PW91 run on boron nitride (BN) (F-43m, No. 216), biaxially strained by +1% in the (111) plane, cell otherwise fixed finished: m_h* (harmonic average over directions) = 0.528 mₑ, strain energy per atom = 3.603 meV atom⁻¹, average in-plane normal stress (+ tensile, − compressive) = 9.966 GPa
PBEsol run on Na2HgI4 (P-42m, No. 111) finished: m_h* (harmonic average over directions) = 0.994 mₑ, single-crystal elastic constant C11 = 14.16 GPa, single-crystal elastic constant C12 = 3.96 GPa, single-crystal elastic constant C13 = 4.41 GPa, single-crystal elastic constant C33 = 3.79 GPa
r2SCAN+rVV10 run on 2H-tungsten disulfide (P6_3/mmc, No. 194), +3% equibiaxial strain in (0001) finished: m_h* (harmonic average over directions) = 0.568 mₑ, strain energy per atom = 29.91 meV atom⁻¹, average in-plane normal stress (+ tensile, − compressive) = 8.417 GPa; vs measured: WS2 (single layer, P63/mmc): hole mass = 0.4 m_e (monolayer, film, 110 K, ARPES)
PBE run on CaMg2Bi2 (P-3m1) finished: m_h* (harmonic average over directions) = 0.092 mₑ; vs measured: hole mass = 0.46 m_e (single crystal, density-of-states mass from room-temperature Seebeck and Hall data)
BLYP+D3(BJ) run on alpha-lithium antimonide finished: m_h* (harmonic average over directions) = 0.510 mₑ
PBE run on cubic potassium bismuthide (remark: doubtful) finished: m_h* (harmonic average over directions) = 0.175 mₑ
r2SCAN+rVV10 run on Sn2AsBr (Pmn2_1, No. 31) finished: m_h* (harmonic average over directions) = 0.281 mₑ
TASK run on magnesium germanium nitride (MgGeN2) (R-3m, No. 166) finished: m_h* (harmonic average over directions) = 0.632 mₑ
revPBE run on Bi3SbSe3Te3, free-standing 2D crystal finished: m_h* (harmonic average over directions) = 0.486 mₑ
PBE run on AgCd2CCl (Imma), Ima2 order finished: m_h* (harmonic average over directions) = 1.161 mₑ, G_VRH = 22.48 GPa, Young's modulus (Voigt–Reuss–Hill average) = 60.81 GPa, highest Γ-point phonon frequency of the simulation cell = 482.4 cm^-1, configurational energy (P4mm ordering taken as zero) = -6.087 meV atom⁻¹, ν_H = 0.353
PBE run on PbCaHfSnO6 (F-43m, No. 216) (remark: doubtful) finished: m_h* (harmonic average over directions) = 1.451 mₑ
PBE+rVV10L run on Li2Cu2TiS4 (Cm, No. 8), superlattice, 2/2 stacking (remark: doubtful) finished: m_h* (harmonic average over directions) = 1.779 mₑ
PBEsol run on w-aluminum nitride finished: m_h* (harmonic average over directions) = 0.656 mₑ, G_VRH = 119.8 GPa, Young's modulus (Voigt–Reuss–Hill average) = 300.1 GPa, single-crystal elastic constant C11 = 381.3 GPa, single-crystal elastic constant C12 = 137.7 GPa; vs measured: shear modulus = 126 GPa (ceramic, hot-pressed), Young's modulus = 310 GPa (hexagonal), C11 = 410 GPa (wurtzite, 300 K), C12 = 140 GPa (hexagonal, single crystal, extracted by fitting measured SAW data, surface acoustic wave velocities)
PBEsol run on ordered Sc0.5In0.5N (P4/mmm, No. 123) (remark: doubtful) finished: m_h* (harmonic average over directions) = 0.506 mₑ
PBEsol run on ordered Mg0.5Zn0.5O (P-4m2, No. 115), biaxially strained by +1.6% in the (100) plane, cell otherwise fixed finished: m_h* (harmonic average over directions) = 0.779 mₑ, strain energy per atom = 4.523 meV atom⁻¹, average in-plane normal stress (+ tensile, − compressive) = 4.518 GPa
PBEsol run on In2AlAs3 (Imm2, No. 44) (remark: doubtful: the gap is so narrow that the bands may be inverted) finished: m_h* (harmonic average over directions) = 0.061 mₑ
PBE run on ScCdInO4 (R3m, No. 160) (remark: doubtful) finished: m_h* (harmonic average over directions) = 2.045 mₑ
LDA run on wurtzite indium phosphide (P6_3mc, No. 186) finished: m_h* (harmonic average over directions) = 0.147 mₑ; vs measured: InP (P63mc): hole mass = 0.25 m_e (nanostructure, in the basal plane, magneto-photoluminescence up to 29 T)
PBEsol run on delafossite CuGaO2 (R-3m), +3.6% uniaxial strain along [0001] (remark: doubtful) finished: m_h* (harmonic average over directions) = 0.989 mₑ
SCAN run on Rb2AgBiCl6 (Fm-3m) finished: m_h* (harmonic average over directions) = 0.400 mₑ
LAK run on ordered Sc0.5Al0.5N (R3m, No. 160), +0.8% [1-100] uniaxial strain (remark: doubtful) finished: m_h* (harmonic average over directions) = 2.252 mₑ
TPSS run on zinc-blende BP (F-43m), at 4 GPa finished: m_h* (harmonic average over directions) = 0.290 mₑ
PBEsol+D3(BJ) run on In4Se3S (Pm), sheet, 1 layer (remark: doubtful) finished: m_h* (harmonic average over directions) = 3.073 mₑ
PBE+D3(BJ) run on GaAlN2 (R3m) finished: m_h* (harmonic average over directions) = 0.512 mₑ